Laboratory data

PbMo6S8 (R-3, hexagonal axes, 45 atoms per cell) | measured | cell volume V 837.8 Å³, or 18.62 Å³ per atom
NaHg2 (P6/mmm, Z = 1, diffraction) | measured | cell volume V 70.75 Å³, or 23.58 Å³ per atom
Ti2SC (hexagonal 211 MAX phase, P63/mmc, 8 atoms per cell, ceramic) | measured | cell volume V 99.67 Å³, or 12.46 Å³ per atom
Ba3CoTa2O9 (hexagonal (trigonal) triple perovskite, P-3m1, Z = 1, 300 K, powder XRD) | measured | cell volume V 204.8 Å³, or 13.65 Å³ per atom